N-type conduction in tetragonal BaMg2Ge2 (No. 139) was studied in r²SCAN + spin-orbit coupling (remark: The undoped crystal's own electrons and holes change the coefficient by 10 μV/K or more up to 10²¹ per cm³ at 300 K, up to 10²¹ at 600 K and up to 10²¹ at 900 K, and the second set's often at heavier doping and lower temperature too. Those values hang on the overlap, and on giving electrons and holes the same relaxation time. r2SCAN can close a real gap. HSE06 gives these bands no gap), where its S (300 K, doping 1e+18 cm⁻³) equals -1 μV K⁻¹, its S (300 K, doping 1e+19 cm⁻³) equals -2 μV K⁻¹, its S (300 K, doping 1e+20 cm⁻³) equals -4 μV K⁻¹ and its S (300 K, doping 1e+21 cm⁻³) equals -35 μV K⁻¹.
tetragonal SrZnPF (No. 129) was studied in r²SCAN with HSE06 band edges, where its n-type doping limit below the CBM equals 0.18 eV.
C12H18Cu4I4N4 (P-1) was studied in r²SCAN+rVV10, where its ratio of bulk modulus to shear modulus equals 2.11, its vl equals 3.09 km/s, its shear-wave speed cs equals 1.67 km/s, its average sound velocity equals 1.86 km/s, its characteristic Debye temperature Θ equals 244 K and its glass limit of κ_lat equals 0.70 W/(m K).
Within r2SCAN, V2Pd6Cu (Fmmm) is found to have a distance between the nearest vanadium and palladium atoms of 2.61 Å and a distance between the nearest palladium and copper atoms of 2.63 Å.
Within r²SCAN+U, monoclinic MgNi2(SeO3)2Cl2 (No. 12) is found to have a CBM effective mass of 17.00 m0.
As measured, InNbO4 (P2/c) at ambient pressure has a highest zone-centre phonon of 817 cm⁻¹ (powder, Raman spectroscopy). InNbO4 (P2/c) (at 2 GPa) was studied in r2SCAN (remark: without LO-TO splitting), where its maximum zone-center phonon frequency (no LO-TO splitting) equals 817 cm⁻¹.
K on the Cs site in monoclinic CsHF (No. 12) (site fraction 1/8) was studied in SOGGA, where its energy of substitution equals 0.06 eV.
Within PET-OMat-S (machine-learned potential), CoPt5Ni2 (I4/mmm) is found to have a formation energy from the elements of -0.07 eV per atom.
O substituting for P in AgCu5P (P4/mmm) (1 in 4) was studied in r2SCAN, where its energy of substitution equals 0.31 eV.
Within r2SCAN, orthorhombic NiAuIn (No. 74) (ε_[010] = +2%, uniaxial) is found to have a softest optical mode frequency at q = 0 (negative if unstable) of 19.79 cm⁻¹.
monoclinic C10H10N12O2Zn (No. 14) was studied in r²SCAN + spin-orbit coupling, where its valence-band spin splitting equals 0.00 meV, its VB spin-splitting coefficient α equals 0.00 eV Å, its SOC-induced conduction-band spin splitting equals 0.00 meV and its coefficient α of the linear-in-k spin splitting in the conduction band equals 0.00 eV Å.
Within r2SCAN, orthorhombic ordered Ta0.5Nb0.5Co3 (No. 25) is found to have a D(EF) with spin-orbit interaction of 0.73 per eV per atom and an E_coh with spin-orbit coupling of 5.25 eV per atom.
Within r2SCAN, trigonal RbNaGeF6 (No. 149) is found to have an energy above the convex hull of 22 meV per atom, a cohesion energy of 4.17 eV per atom and a density of 3.15 g/cc.
PbMgNiF6 (P-31c) was studied in HSE06, where its maximum magnitude of the atomic-sphere moment μ(Ni) equals 1.76 Bohr magnetons.
rhombohedral K3GdCl6 (No. 148) was studied in r²SCAN+rVV10, where its energy above the convex hull equals 48 meV per atom, its cohesion energy equals 3.95 eV per atom and its density equals 2.51 g/cc.
Li on the Zn site in orthorhombic Sr2ZnO3 (No. 62) was studied in r²SCAN with HSE06 band edges, where its N_unpaired (q = +1) equals 0.00, its N_unpaired (q = 0) equals 1 and its N_unpaired (q = -1) equals 0.00.
rhombohedral ZnPdF6 (No. 148) was studied in r²SCAN+rVV10, where its formation energy from the elements equals -1.93 eV per atom.
trigonal La2Cu4GaAl (No. 164) was studied in r2SCAN, where its 4s orbital population per Ga atom (occupied states) equals 1.3, its Ga 4s-band center vs. EF (occupied states) equals -6.91 eV, its 4p orbital population per Ga atom (occupied states) equals 2.7, its Ga 4p-band center vs. EF (occupied states) equals -2.58 eV, its 3p orbital population per Al atom (occupied states) equals 2.7 and its Al 3p-band center vs. EF (occupied states) equals -2.52 eV.
rhombohedral Pb8Zn(BO3)6 (No. 148) was studied in r²SCAN shifted to the HSE06 gap, where its direct absorption edge (α = 1 μm⁻¹) equals 4.19 eV, its computed optical absorption onset relative to Eg equals 0.18 eV, its direct absorption edge (α = 10 μm⁻¹) equals 4.25 eV, its absorption coefficient at 589 nm from direct transitions equals 0.00 per μm and its ideal solar cell efficiency for a 0.5 μm thick absorber with direct absorption only equals 0.0 %.
Within HSE06, the Al 2p3/2 photoelectron line of MoAlB MAB phase is found to have a binding energy with respect to EF of 72.77 eV.
tetragonal MgBe2ZnS4 (No. 111) ((001) plane strained biaxially by -1%) was studied in GW (G0W0@HSE06), where its computed electronic band gap equals 4.86 eV.
Within optB86b-vdW, geikielite (MgTiO3) (R-3) is found to have a G (polycrystalline average) of 89.2 GPa, a Young's modulus of a randomly oriented polycrystal of 228 GPa, an isotropic Poisson ratio ν of 0.276, an elastic stiffness coefficient c11 of 325 GPa, an elastic stiffness coefficient c12 of 137 GPa and an elastic stiffness coefficient c13 of 88.5 GPa.
Within HSE06 + spin-orbit coupling, holes in LaOBr (P4/nmm) is found to have a max. power factor/τ (Seebeck magnitude ≥ 100 μV/K, T = 300 K) of 12 ×10¹⁰ W/(m K² s).
Within r²SCAN+rVV10, monoclinic Sc7As3Te6 (No. 12) is found to have a bulk modulus K of 56 GPa.
A (11-20)-oriented surface of trigonal Cd3HgS2Te2 (No. 156) (thickness t = 6.5 Å) was studied in PBEsol, where its VBM depth below vacuum equals 5.55 eV.
Within r2SCAN, tetragonal PtCuAu (No. 107) (remark: metallic, and in good metals electrons carry most of the heat) is found to have a ratio of bulk modulus to shear modulus of 4.01, a vl of 3.87 km/s, a shear-wave speed cs of 1.68 km/s, an average sound velocity of 1.89 km/s, a characteristic Debye temperature Θ of 230 K and a glass limit of κ_lat of 0.67 W/(m K).
Within r2SCAN, tetragonal Sc2CoIr3Si4 (No. 115) is found to have a bare Drude plasma energy of 3.83 eV, a minimum unscreened ħω_p over polarizations of 2.59 eV, a lowest-energy plasmon of 20.53 eV, a localized surface plasmon resonance quality factor −ε1/ε2 at 633 nm of 0.08, an absorptance averaged over the solar spectrum in the opaque limit of 42 % and a fraction of daylight transmitted by a 10-nm-thick film of 29 %.
Within r²SCAN+rVV10, orthorhombic Sr3TaP3O (No. 62) is found to have a ratio of bulk modulus to shear modulus of 2.04, a vl of 4.50 km/s, a shear-wave speed cs of 2.45 km/s, an average sound velocity of 2.73 km/s, a characteristic Debye temperature Θ of 274 K and a glass limit of κ_lat of 0.59 W/(m K).
TiSn2TaO6 (Fm-3m) was studied in SevenNet-0 (machine-learned potential), where its softest optical mode frequency at q = 0 (negative if unstable) equals -134.2 cm⁻¹.
Within r²SCAN+rVV10, hexagonal InSnBi (No. 194) is found to have a density of 8.53 g/cc, a decomposition energy ΔEd (compound minus competing phases) of 107 meV per atom, a cohesion energy of 2.81 eV per atom and a DOS at the Fermi level of 0.44 per eV per atom.
Within HSE06+D3, orthorhombic CBr2Se4 (No. 33) (ε_[010] = +1.5%, uniaxial) is found to have a maximum distance from C to its first-shell neighbors of 1.849 Å and an average strain perpendicular to the loading direction of -0.457 %.
Within r2SCAN, tetragonal Lu5Sn3O (No. 140) is found to have a formation energy from the elements of -1.32 eV per atom.